DFT (r2SCAN) run on VCuAl [P4/nmm, #129] finished: density of states within about 0.4 eV of the Fermi level = 0.531 states/eV per atom
r²SCAN+SOC run on NbTaSi [I4/mmm, #139] finished: density of states within about 0.4 eV of the Fermi level = 0.498 states/eV per atom
HSE03 run on TaCr2 [Fd-3m], Li substituting for Cr, 1 in 16 finished: density of states within about 0.4 eV of the Fermi level = 0.528 states/eV per atom
DFT (PBEsol) run on MgCd₃Zr₄Zn₄ [I4mm, #107] finished: density of states within about 0.4 eV of the Fermi level = 0.528 states/eV per atom, shear modulus (Hill average) = 38.95 GPa, Young's modulus (Hill average) = 101.3 GPa, highest zone-centre vibration of the computed cell = 221.8 cm⁻¹, energy of mixing from MgZrZn and CdZrZn in the P4/nmm structure = -17.11 meV/atom, Poisson's ratio (Hill average) = 0.300
hybrid DFT (HSE06) run on ZrPb₂ [P2₁/m, #11] finished: density of states within about 0.4 eV of the Fermi level = 0.323 states/eV per atom
DFT (PBEsol) run on MgLu₃O [Pm3̄m, #221] finished: density of states within about 0.4 eV of the Fermi level = 0.657 states/eV per atom, shear modulus (Hill average) = 55.67 GPa, Young's modulus (Hill average) = 135.9 GPa, highest zone-centre vibration of the computed cell = 376.1 cm⁻¹, Poisson's ratio (Hill average) = 0.221, longitudinal speed of sound in a polycrystal = 4.077 km/s
hybrid DFT (HSE06) run on InAu5Sb2 [P21/m], Pb substituting for In, 1 in 4 finished: density of states within about 0.4 eV of the Fermi level = 0.305 states/eV per atom
HSEsol run on Zr₆NO [R3̄, #148], neutral oxygen monovacancy, 32 atoms/cell finished: density of states within about 0.4 eV of the Fermi level = 0.478 states/eV per atom
DFT (r2SCAN) run on AlSe [Immm] finished: density of states within about 0.4 eV of the Fermi level = 0.385 states/eV per atom, highest zone-centre vibration of the computed cell = 306.1 cm⁻¹
DFT (r2SCAN) run on Pd₈Si₃Ge [I4mm, #107] finished: density of states within about 0.4 eV of the Fermi level = 0.174 states/eV per atom, highest zone-centre vibration of the computed cell = 423.8 cm⁻¹, energy of mixing from Pd2Si and Pd2Ge in the P4/nmm structure = 2.557 meV/atom
DFT (PBEsol) run on L12 NbRh₃, sodium on the niobium site, 12.5% Na doping finished: density of states within about 0.4 eV of the Fermi level = 0.724 states/eV per atom
PBEsol+SOC run on scandium monotelluride [Fm3̄m, #225] finished: density of states within about 0.4 eV of the Fermi level = 0.843 states/eV per atom
hybrid DFT (HSE06) run on NbRu₂Mn [Fm3̄m, #225] (remark: doubtful: the average over energy may be far from the value at the Fermi level itself, and can even change the other way) finished: density of states within about 0.4 eV of the Fermi level = 0.532 states/eV per atom
DFT (PBEsol) run on epsilon-tungsten semicarbide, titanium on the tungsten site, 1/18 substitution finished: density of states within about 0.4 eV of the Fermi level = 0.518 states/eV per atom
DFT (PBEsol) run on Cd₄Hg₃S₂Se₅ [R3m, #160] finished: density of states within about 0.4 eV of the Fermi level = 0.366 states/eV per atom
DFT (LDA) run on rhombohedral Cr2Se3 [R-3] finished: density of states within about 0.4 eV of the Fermi level = 0.429 states/eV per atom, spin polarisation near the Fermi level = 80.89 %, largest spin moment on one atom = 2.892 μB; vs measured: ordered moment 2.6 μB (for Cr, 6.5 K, quoted from the magnetic structure study of Adachi et al.)